- SiTaW [P3m1]: PET-MAD-S 1.6 (machine-learned potential) wavenumber of the lowest-lying optical phonon at the Brillouin zone centre (negative if imaginary) 80.33 1/cm
- AcPd₃ [R3̄m]: DFT-r2SCAN cell volume per atom 20 A^3/atom
- F₇RbSc₂ [Cmmm]: DFT-r2SCAN rubidium p-band centre (occupied states only) -6.31 eV
- CaTl [R3̄m]: PET-OMAD-S (machine-learned potential) bulk modulus K 35 GPa
- FePO4 [Cmcm], spins alternating (001) planes: DFT-PBEsol largest local spin magnetic moment μ_spin 3.671 μ_B, energy difference E − E(FM start) -79.85 meV per Fe atom [experiment: FePO4 (Pnma): ordered moment = 4.15 μB (for Fe, at 2 K, by neutron diffraction, on a powder)]
- Cl₃IThZr₃ [Pm]: optB86b-vdW formation energy from the elements -1.2 eV per atom
- Zr2VGe3Sb3 [P4/nmm]: DFT-r2SCAN formation energy from the elements -0.5 eV per atom
- Al₂Pt₂Y [I4/mmm]: DFT-r2SCAN net magnetic moment μ 0.0 Bohr magnetons per atom